{"formula": "Zn2InGa9", "sg": "P6/mmm", "xc": "r2SCAN", "NN Zn–Ga separation [Å]": 2.40, "shortest Ga–Ga distance [Å]": 2.68, "NN In–Ga separation [Å]": 3.28}
{"formula": "Pd2V", "sg": "Immm", "xc": "r2SCAN", "√⟨u_a²⟩ of V at 298 K [Å]": 0.077, "rms displacement of V along the b axis at 298 K [Å]": 0.067, "rms displacement of V along c at 298 K [Å]": 0.073, "√⟨u_a²⟩ of Pd at 298 K [Å]": 0.068, "rms displacement of Pd along the b axis at 298 K [Å]": 0.070, "rms displacement of Pd along c at 298 K [Å]": 0.067}
{"formula": "PtSiSb", "sg": "Pbca", "case": "substitutional C impurity at the Sb site, at the defect's most favorable μ limit", "xc": "r2SCAN with HSE06 band edges", "defect formation enthalpy with the Fermi energy at midgap [eV]": 5.43}
{"formula": "GaAuLa4O", "sg": "Cmcm", "xc": "r2SCAN", "DOS(EF) (with SOC) [per eV per atom]": 0.28}
{"formula": "orthorhombic Cu2BaSe2", "case": "antisite Cu on the Ba sublattice", "xc": "DD-RSH-CAM", "acceptor ionization energy (-/0) [eV]": 0.03, "(-/0) CTL below the CBM [eV]": 2.08, "(3-/-) CTL above the VBM [eV]": 2.06, "(3-/-) CTL below the CBM [eV]": 0.04}
{"formula": "Li4Al3Ge3O12Cl", "sg": "P-43n", "xc": "r2SCAN", "O 2p PDOS per atom integrated over occupied states": 5.2, "centroid of the occupied O 2p PDOS (E_VBM = 0) [eV]": -1.95, "Cl 3p PDOS per atom integrated over occupied states": 5.7, "centroid of the occupied Cl 3p PDOS (E_VBM = 0) [eV]": -0.04}
{"formula": "Ni2Zr2Ge", "sg": "P4/mbm", "xc": "r2SCAN", "electric field gradient Vzz at Zr [×10²¹ V/m²]": -7.15, "EFG asymmetry parameter η at the Zr site": 0.75, "magnitude of the Zr quadrupole coupling constant [MHz]": 30.4, "highest Zr NQR frequency [MHz]": 8.39, "electric field gradient Vzz at Ni [×10²¹ V/m²]": 4.21, "EFG asymmetry parameter η at the Ni site": 0.58}
{"formula": "AlGa3N4", "sg": "Pmm2", "xc": "mBEEF", "remark": "doubtful: it includes the strain energy of another functional's geometry", "formation energy [eV atom⁻¹]": -0.86}
{"formula": "In2BaO4", "sg": "Fd-3m", "xc": "r2SCAN", "V/N [Å³ per atom]": 16.1, "measured": "In2BaO4 (P21/c): volume 14.68 Å³/atom (diffraction)"}
{"formula": "SnGa2CdAs4", "sg": "I-42m", "case": "As diffusing interstitially, path: the easiest that leads in all three directions", "xc": "r2SCAN+rVV10 on a learned potential's paths", "energy barrier for 3D migration [eV]": 0.83}
{"formula": "monoclinic TaON(111) covered by α-Li3N(11-20)", "xc": "r2SCAN+rVV10 with HSE06 band edges", "valence band offset Ev(Li3N) − Ev(TaON) [eV]": 1.32, "conduction band offset Ec(Li3N) − Ec(TaON) [eV]": 0.248}
{"formula": "film of tetragonal MoO2(100) on tetragonal YSi2(001)", "xc": "r2SCAN+rVV10", "work of separation [J m⁻²]": 1.95, "shortest film–substrate distance [Å]": 1.64, "work function difference (MoO2 minus YSi2) [eV]": 1.69}
{"formula": "Co2ScB2", "sg": "Fddd", "xc": "r2SCAN", "ρ [g cm⁻³]": 5.57, "energy above the lowest-energy combination of other phases [meV/atom]": 128, "cohesive energy per atom [eV atom⁻¹]": 5.58, "D(EF) [per eV per atom]": 0.48}
{"formula": "K2Sb2SO4F6", "sg": "P2_1/c", "xc": "r2SCAN", "convex hull distance ΔE_hull [meV/atom]": 0.0, "cohesive energy per atom [eV atom⁻¹]": 4.07, "ρ [g cm⁻³]": 3.62, "formation energy with SOC [eV atom⁻¹]": -2.301, "measured": "density 3.56 g/cm³ (monoclinic, measured density)"}
{"formula": "Zn3PBr2F", "sg": "Pm", "xc": "r2SCAN+rVV10", "Zn 3d PDOS per atom integrated over occupied states": 10, "centroid of the occupied Zn 3d PDOS (E_VBM = 0) [eV]": -6.51, "P 3p PDOS per atom integrated over occupied states": 4.7, "centroid of the occupied P 3p PDOS (E_VBM = 0) [eV]": -2.02, "Br 4p PDOS per atom integrated over occupied states": 5.6, "centroid of the occupied Br 4p PDOS (E_VBM = 0) [eV]": -3.40}
{"formula": "Ge3TeSe2", "sg": "P2_1/m", "case": "free carriers (electrons)", "xc": "HSE06+SOC", "peak τ-scaled power factor σS²/τ at 300 K under the constraint abs(S) ≥ 100 μV K⁻¹ [×10¹⁰ W/(m K² s)]": 5.6}
{"formula": "Zn6AuAg3", "sg": "P2_1/m", "xc": "r2SCAN", "DOS(EF) (with SOC) [per eV per atom]": 0.24}
{"formula": "NpK2SbSe4", "sg": "P2/m", "xc": "r2SCAN+rVV10", "mean Bader charge on potassium atoms [e]": 0.79, "mean Bader charge on neptunium atoms [e]": 1.79, "mean Bader charge on antimony atoms [e]": 1.08, "mean Bader charge on selenium atoms [e]": -1.11}
{"formula": "TaTiSi2Sb2", "sg": "P4mm", "xc": "r2SCAN", "calculated band gap [eV]": 0.00}
{"formula": "Im-3m Li(100) on I4/m Zr5Te4(110)", "xc": "r2SCAN+rVV10", "work of separation [J m⁻²]": 0.92, "shortest film–substrate distance [Å]": 2.63, "work function difference (Li minus Zr5Te4) [eV]": -0.50}
{"formula": "SrZrB2O6", "sg": "R-3", "xc": "r2SCAN", "ρ [g cm⁻³]": 4.02, "energy above the lowest-energy combination of other phases [meV/atom]": -7, "cohesive energy per atom [eV atom⁻¹]": 6.84}
{"formula": "Na5HCl4", "sg": "I4/mmm", "xc": "PET-MAD-S 1.6 (machine-learned potential)", "remark": "without LO-TO splitting", "top zone-centre optical mode [1/cm]": 709}
{"formula": "Ta4AlC3", "sg": "P63/mmc", "xc": "vdW-DF-cx", "remark": "the same as without the splitting, since it is a metal in vdW-DF-cx", "highest zone-centre mode frequency (LO/TO splitting included) [1/cm]": 722}
{"formula": "MnTiO3 (manganese metatitanate)", "sg": "C2/m", "xc": "r2SCAN+U shifted to the HSE06 gap", "index of refraction at 589 nm for light polarized 29° from the c-axis": 2.18, "index of refraction at 12° to the b-axis for a wavelength of 589 nm": 2.18, "RI at 589 nm (vibration direction 19° from a)": 2.24}
{"formula": "Mo2Ti3Ge3C8", "sg": "P3m1", "xc": "r2SCAN", "V/N [Å³ per atom]": 12.7}
{"formula": "CaYIr2Ga", "sg": "Imm2", "xc": "HSE06", "calculated band gap [eV]": 0.00}
{"formula": "SnZn2La2", "sg": "Cmmm", "xc": "r2SCAN", "reflectivity at 450 nm [%]": 51, "reflectivity at 550 nm [%]": 49, "reflectivity at 633 nm [%]": 50, "reflectivity at 650 nm [%]": 50}
{"formula": "Ga2Y5Sb", "sg": "I4/mcm", "xc": "r2SCAN", "magnitude of the Sb quadrupole coupling constant [MHz]": 73.5, "highest Sb NQR frequency [MHz]": 22.0}
{"formula": "Sn8Ge", "sg": "P1", "xc": "r2SCAN", "V/N [Å³ per atom]": 36.4}
{"formula": "TaHf4Sc3N8", "sg": "R-3m", "xc": "HSE06", "calculated energy gap including spin-orbit interaction [eV]": 0.00}
{"formula": "Sc7BCl12", "sg": "R3", "case": "(11-20) face, Cl termination above Cl and Cl, from the bulk band edges", "xc": "HSE06", "surface IP [eV]": 4.38}
{"formula": "La8MgAl2", "sg": "Immm", "xc": "r2SCAN", "electric field gradient Vzz at Mg [×10²¹ V/m²]": 0.48, "EFG asymmetry parameter η at the Mg site": 0.25, "magnitude of the Mg quadrupole coupling constant [MHz]": 2.33, "highest Mg NQR frequency [MHz]": 0.689, "electric field gradient Vzz at Al [×10²¹ V/m²]": 1.09, "EFG asymmetry parameter η at the Al site": 0.50}